{"compound": "TiWB2", "space_group": "Pmc21", "method": "r²SCAN", "E_f [eV atom⁻¹]": -0.82}
{"compound": "gallium oxide bromide", "space_group": "#29", "method": "r²SCAN+rVV10", "E_f [eV atom⁻¹]": -1.59}
{"compound": "TlHf2C MAX phase", "method": "r²SCAN", "E_f [eV atom⁻¹]": -0.72}
{"compound": "LiKPO3F", "space_group": "#173", "method": "HSE", "E_f [eV atom⁻¹]": -2.54}
{"compound": "AlB3As4", "space_group": "#44", "method": "DFT-LDA", "remark": "doubtful: it includes the strain energy of another functional's geometry", "E_f [eV atom⁻¹]": 0.54}
{"compound": "dicesium telluride", "space_group": "#225", "measured": "Cs2Te (Pnma): formation enthalpy = -361.42 kJ/mol (solution calorimetry)", "method": "r²SCAN+rVV10", "E_f [eV atom⁻¹]": -1.24}
{"compound": "Be3Li4Si2", "space_group": "#187", "method": "r²SCAN", "E_f [eV atom⁻¹]": 0.07}
{"compound": "O1-lithium titanium disulfide", "method": "GGA-PBE", "E_f [eV atom⁻¹]": -1.45}
{"compound": "Hg2CuMg3Ba3", "space_group": "#189", "method": "GGA-PBEsol", "E_f [eV atom⁻¹]": -0.26}
{"compound": "PdCsBr3", "space_group": "#12", "method": "r²SCAN+rVV10", "E_f [eV atom⁻¹]": -1.05}
{"compound": "W2TiTa", "space_group": "#123", "method": "vdW-DF-cx", "E_f [eV atom⁻¹]": -0.03}
{"compound": "AuSr2N", "space_group": "#63", "method": "r²SCAN", "E_f [eV atom⁻¹]": -0.75}
{"compound": "ReCrCs4P4", "space_group": "#12", "method": "r²SCAN+rVV10", "E_f [eV atom⁻¹]": -0.51}
{"compound": "AlRb2BO4", "space_group": "#216", "method": "r²SCAN", "E_f [eV atom⁻¹]": -2.52}
{"compound": "CoBa2SiO6", "space_group": "#4", "method": "r²SCAN+U", "E_f [eV atom⁻¹]": -2.55}
{"compound": "aurous iodide", "space_group": "#67", "measured": "AuI (P42/ncm): formation enthalpy = 0 eV/atom (powder, 298.15 K, evaluated thermochemical table)", "method": "r²SCAN", "E_f [eV atom⁻¹]": -0.09}
{"compound": "ZnMg2N2", "space_group": "#137", "method": "HSE", "E_f [eV atom⁻¹]": -0.33}
{"compound": "Cd2P3I", "space_group": "C2/c", "method": "HSE", "E_f [eV atom⁻¹]": -0.31}
{"compound": "NbF3", "space_group": "Pm-3m", "method": "GGA-PBE", "E_f [eV atom⁻¹]": -2.66}
{"compound": "vacancy-ordered double perovskite rubidium hexachloropalladate(IV)", "method": "r²SCAN+rVV10", "E_f [eV atom⁻¹]": -1.50}
{"compound": "Pd2PbO4", "space_group": "#88", "method": "GGA-PBE", "E_f [eV atom⁻¹]": -0.67}
{"compound": "Be3Fe", "space_group": "#166", "method": "r²SCAN", "E_f [eV atom⁻¹]": -0.13}
{"compound": "SnAgLu", "space_group": "#189", "method": "GGA-PBE", "E_f [eV atom⁻¹]": -0.49}
{"compound": "ZnOs5B4", "space_group": "#187", "method": "GGA-PBE", "E_f [eV atom⁻¹]": -0.14}